Calculated properties

TaVC (space group P3m1, #156)
functional: r2SCAN+rVV10
net moment: 0.00 μB per atom

AgGeTeO6 (space group C2/c)
functional: r2SCAN
mean spins with what they induce (Ag): 0.89 μB

Mn₆Si₂B (space group P6̄2m, #189)
functional: r2SCAN
states at the Fermi level per eV per atom of its element (Mn 3d): 0.50
states at the Fermi level per eV per atom of its element (Si 3p): 0.20
states at the Fermi level per eV per atom of its element (B 2p): 0.16

Ag₂NiF₅ (space group Pbam, #55)
functional: r2SCAN+U
shear modulus: 22.2 GPa
Young's modulus: 60.5 GPa
Poisson ratio: 0.37
density: 6.35 g/cm³
hydrostatic bulk modulus: 68.4 GPa
universal anisotropy index: 1.0

Ca₃Fe₂Ge₄ (space group C2/m, #12)
functional: r2SCAN
energy of formation: -0.45 eV per atom

Ca₃NiPd₆Pt₂ (space group R3̄m, #166)
functional: r2SCAN
electrons per atom (filled shells, Ni 3d): 8.8
band centre from the Fermi level (filled shells, Ni 3d): -1.75 eV
electrons per atom (filled shells, Pd 4d): 9.4
band centre from the Fermi level (filled shells, Pd 4d): -2.81 eV
electrons per atom (filled shells, Pt 5d): 9.3
band centre from the Fermi level (filled shells, Pt 5d): -2.34 eV

LiTl(CN)4 (space group P-43m)
functional: HSE06
volume: 23.7 Å³ per atom

TlCd(NO₂)₃ (space group R3, #146)
functional: r2SCAN
largest longitudinal e: 0.22 C/m²
largest longitudinal d: 6.2 pC/N
largest shear d: 11.8 pC/N
size of hydrostatic d: 4.8 pC/N
largest longitudinal g: 63.9 mV m/N
largest thickness coupling k2: 0.8 %

Rb₃Eu(BO₃)₂ (space group Pnnm, #58)
functional: r2SCAN
volume: 16.2 Å³ per atom

MgGa₂TeSe₃ (space group P1, #1)
functional: r2SCAN and r2SCAN+rVV10
largest Pockels coefficient: 5.43 pm/V
largest n3r: 89.4 pm/V
largest n3r over the permittivity along the field: 9.61 pm/V

AgAlSiTe4 (space group I-4)
functional: r2SCAN+rVV10
rms displacement along one axis at 0 K (Ag): 0.050 Å
rms displacement along one axis at 0 K (Al): 0.056 Å
rms displacement along one axis at 0 K (Si): 0.051 Å
rms displacement along one axis at 0 K (Te): 0.041 Å

SrCaAg4 (space group Imm2)
functional: r2SCAN
states at the Fermi level per eV per atom of its element (Sr 4d): 0.49
states at the Fermi level per eV per atom of its element (Ca 3d): 0.34
states at the Fermi level per eV per atom of its element (Ag 4d): 0.026

stillwellite-type barium borophosphate
functional: r2SCAN
strongest Raman line: 1100 cm-1
strongest Raman line percent of area: 15
strongest Raman line efficiency: 18 ×10⁻⁹ per cm per sr
total Raman efficiency: 120 ×10⁻⁹ per cm per sr
mean electronic permittivity: 2.76

Ti6Ni5Pt (space group P-1)
functional: r2SCAN
plasma frequency: 2.29 eV
rms Fermi velocity: 1.87 ×10⁵ m/s
resistivity times mean free path: 19.4 ×10⁻¹⁶ Ω m²
lowest plasma frequency: 1.78 eV
highest plasma frequency: 2.89 eV
resistivity times mean free path along best axis: 12.9 ×10⁻¹⁶ Ω m²

(TaₓNb₁₋ₓ)₂GaC (x = 0.75) (space group P6₃/mmc, #194), chemically disordered alloy
functional: r2SCAN
mixing energy: -2.3 meV/atom
interaction parameter: -0.025 eV per shared site
density: 11.65 g/cm³
volume above Vegard's law: 0.0 %

FePt₂Cu (space group Pmmm, #47)
functional: r2SCAN
field gradient Vzz (Fe): 2.43 ×10²¹ V/m²
field gradient Vzz (Cu): 1.46 ×10²¹ V/m²
field gradient's asymmetry (Cu): 0.54
quadrupole coupling size (Cu): 7.74 MHz
highest NQR line (Cu): 4.05 MHz

SrZnSb₂ (space group I4/mmm, #139)
functional: r2SCAN+rVV10
interband ε2 (3 eV): 23
interband ε2 (5 eV): 9.6

Sc3Cu4Sn2 (space group P-62m)
functional: r2SCAN
states at the Fermi level: 0.61 per eV per atom

Re₇Fe (space group Fm3̄m, #225)
functional: r2SCAN
remark: doubtful
shear modulus (Hill average): 164.4 GPa
Young's modulus (Hill average): 425.7 GPa
elastic constant C11: 485.4 GPa
elastic constant C12: 275.8 GPa
elastic constant C44: 222.3 GPa
Poisson's ratio (Hill average): 0.295

Rb₃NaAg₂H₆ (space group P3̄m1, #164)
functional: r2SCAN shifted to the HSE06 gap
refractive index at 589 nm (across c): 1.85
refractive index at 589 nm (along c): 1.80

CsCl-type CsAu (space group Pm-3m)
functional: r2SCAN
volume: 39.0 Å³ per atom
lab value: volume = 38.71 Å³/atom (diffraction)

β-bismuth tantalate
functional: r2SCAN
gap slope with pressure: -31.4 meV/GPa
calculated gap slope with log volume: 3.17 eV
calculated least direct gap slope with log volume: 3.17 eV
hydrostatic bulk modulus: 101 GPa

CoGa₂ (space group I4/mmm, #139)
functional: PBEsol
remark: without LO-TO splitting
top optical phonon: 303 cm⁻¹

GaSi₅ (space group P3̄m1, #164)
functional: PBEsol
lowest optical phonon at the zone centre (negative if imaginary): -50.89 cm⁻¹

Pt₄Cu₄Al (space group I4/mmm, #139)
functional: r2SCAN
energy of formation: -0.32 eV per atom

hexagonal terbium trihydride, mobile electrons
functional: r2SCAN+SOC
remark: The undoped crystal's own electrons and holes change the coefficient by 10 μV/K or more up to 10¹⁹ per cm³ at 300 K, up to 10¹⁹ at 600 K and up to 10²⁰ at 900 K, and the second set's often at heavier doping and lower temperature too. Those values, of which some even have their sign reversed, hang on the gap, and on giving electrons and holes the same relaxation time. r2SCAN can close a real gap. In the DFT code and without spin-orbit coupling, HSE06 gives these bands a gap of 0.27 eV
Seebeck coefficient at 300 K (doping 1e+18 per cm³): -2 μV/K
Seebeck coefficient at 300 K (doping 1e+19 per cm³): -111 μV/K
Seebeck coefficient at 300 K (doping 1e+20 per cm³): -61 μV/K

DyZn₃ (space group Pnma, #62)
functional: r2SCAN
elastic constant (C11): 111 GPa
elastic constant (C12): 61.1 GPa
elastic constant (C13): 64.8 GPa
elastic constant (C22): 153 GPa
elastic constant (C23): 45.2 GPa
elastic constant (C33): 138 GPa

Ba4CeMn3O12 (space group R-3m)
functional: r2SCAN
calculated band gap: 2.29 eV

CuAu-ordered InAlAs₂ (space group P4̄m2, #115)
functional: r2SCAN+rVV10
isochoric specific heat at 298 K: 0.313 J/(g K)

anti-ThCr2Si2-type Ce₂BiO₂ (space group I4/mmm, #139)
functional: r2SCAN
plasma frequency: 3.30 eV
rms Fermi velocity: 2.98 ×10⁵ m/s
resistivity times mean free path: 21.9 ×10⁻¹⁶ Ω m²
lowest plasma frequency: 0.92 eV
highest plasma frequency: 3.98 eV
resistivity times mean free path along best axis: 16.2 ×10⁻¹⁶ Ω m²

MoS₂Br₁₂ (space group C2/m, #12)
functional: r2SCAN+U+rVV10 shifted to the HSE06 gap
refractive index at long wavelengths: 2.38
electronic permittivity: 5.68
refractive index at 589 nm: 2.83
birefringence at long wavelengths: 0.455
birefringence at 589 nm: 0.613
onset of direct absorption at 1 per μm: 1.38 eV

C₂₂H₂₆O₆S (space group Amm2, #38)
functional: HSE06
calculated band gap: 3.82 eV